Computed values

When hexagonal Zr<sub>3</sub>Co<sub>3</sub>Ge<sub>3</sub>H<sub>2</sub> (P-62m, no. 189) is calculated with r²SCAN, the atomic volume is 12.9 Å³ per atom.
Experiment gives HoPt2 (Fd-3m) a volume of 18.19 Å³/atom (diffraction). When HoPt2 (Fd-3m) is calculated with PBE+D3, the atomic volume is 18.2 Å³ per atom.
When triclinic C<sub>16</sub>H<sub>15</sub>ClN<sub>2</sub>OS (P-1, no. 2) is calculated with r2SCAN+rVV10, the atomic volume is 10.4 Å³ per atom.
We ran HSE06+D3 on monoclinic Ga<sub>4</sub>Se<sub>3</sub>S (Cm, no. 8) (44% unlike-species pairs, Cm ordering) and found that its atomic volume is 24.3 Å³ per atom.
We ran r²SCAN on La2TiZnSb2O2 (P-4m2) and found that its atomic volume is 21.7 Å³ per atom.
We ran r2SCAN+rVV10 on monoclinic BaTeSe (Cc, no. 9) and found that its atomic volume is 36.8 Å³ per atom.
We ran PBEsol on monoclinic VNi<sub>5</sub> (C2/m, no. 12) and found that its atomic volume is 10.6 Å³ per atom.
When Li6NbTe4I3 (R3) is calculated with r²SCAN, the atomic volume is 32.6 Å³ per atom.
As measured, unstrained TaPd3 (I4/mmm) has a volume of 15.01 Å³/atom (diffraction). When D022 TaPd<sub>3</sub> (I4/mmm, no. 139) (biaxial ε<sub>∥</sub> = +1.5%, (001) plane) is calculated with CHGNet 0.3.0 (machine-learned potential), the atomic volume is 15.7 Å³ per atom.
We ran PET-OMat-S (machine-learned potential) on tetragonal ZrNbMn<sub>2</sub> (P4/mmm, no. 123) and found that its atomic volume is 15.2 Å³ per atom.
We ran r²SCAN on monoclinic Sr<sub>2</sub>Rh<sub>3</sub>As<sub>2</sub> (C2/m, no. 12) and found that its atomic volume is 20.8 Å³ per atom.
We ran r2SCAN+U on trigonal Ni<sub>3</sub>Si<sub>2</sub>O<sub>5</sub>(OH)<sub>4</sub> (P31m, no. 157) and found that its atomic volume is 9.8 Å³ per atom.
When Rb2NaMnO4 (P21/m) is measured, the volume is 17.55 Å³/atom (293 K, diffraction). We ran r2SCAN+U on monoclinic Rb<sub>2</sub>NaMnO<sub>4</sub> (P2<sub>1</sub>/m, no. 11) and found that its atomic volume is 17.3 Å³ per atom.
When cubic Hf<sub>2</sub>Mn (Fd-3m, no. 227) is calculated with r²SCAN, the atomic volume is 19.1 Å³ per atom.
We ran PBEsol on monoclinic BeZn<sub>5</sub>SSe<sub>5</sub> (Pm, no. 6) (pressure: 0.5 GPa) and found that its atomic volume is 20.7 Å³ per atom.
We ran HSE06 on C4H7BrINTe2 (Cc) (at 3 GPa) and found that its atomic volume is 14.2 Å³ per atom.
When rhombohedral Na<sub>6</sub>PoO<sub>6</sub> (R-3, no. 148) is calculated with r²SCAN, the atomic volume is 13.6 Å³ per atom.
When orthorhombic Zn<sub>2</sub>SnSiN<sub>4</sub> (Pmn2<sub>1</sub>, no. 31) is calculated with MACE-MPA-0 (machine-learned potential), the atomic volume is 12.2 Å³ per atom.
We ran r²SCAN on cubic HfZn<sub>5</sub> (F-43m, no. 216) and found that its atomic volume is 15.5 Å³ per atom.
When Ba2SrMg2P4 (C2/m) is calculated with PET-OMAD-S (machine-learned potential), the atomic volume is 25.6 Å³ per atom.
When Cd2Ge2AsP3 (C2) is calculated with r²SCAN, the atomic volume is 23.1 Å³ per atom.
When rhombohedral Ti<sub>2</sub>V<sub>3</sub>Mo (R-3m, no. 166) is calculated with HSE06, the atomic volume is 15.0 Å³ per atom.
When tetragonal TbCoC (P4<sub>2</sub>/mmc, no. 131) is calculated with r²SCAN, the atomic volume is 15.4 Å³ per atom.
When orthorhombic SrPd<sub>2</sub>Bi (Pna2<sub>1</sub>, no. 33) is calculated with r²SCAN, the atomic volume is 23.6 Å³ per atom.